Calculated properties

Q: What does PBEsol+DMFT give for tetragonal Rh<sub>2</sub>CoSi (space group I4/mmm)?
A: The largest paramagnetic-state d-shell local moment at long times is 1.255 μ_B, the largest equal-time local magnetic moment of any d shell is 1.752 μ_B and the quasiparticle mass enhancement is 2.565.

Q: What does r2SCAN+U+rVV10 give for Na3Fe2Cl8 (space group C2/m)?
A: The Bader volume averaged over Na sites is 9.1 Å^3, the Bader volume averaged over Fe sites is 12.3 Å^3 and the Bader volume averaged over Cl sites is 33.4 Å^3.

Q: What does r2SCAN meta-GGA give for Cu2MnSnS4 (space group Aem2) (on the lattice of Cu2HgSnS4)?
A: The near-Fermi-level density of states (DOS, window half-width ≈ 0.4 eV) is 0.261 states/eV per atom, the spin polarisation of the electronic states near the Fermi level is 3.75 % and the highest spin magnetic moment among all atomic sites is 4.312 μ_B.
Measurements on unstrained Cu2MnSnS4 (I-42m) find an ordered moment of 4.28 μB (single crystal, for Mn, 2 K, single-crystal neutron diffraction).

Task: estimate the r2SCAN meta-GGA result for La5Ir19P12 (space group P-62m).
Answer: atomic volume 16 A^3/atom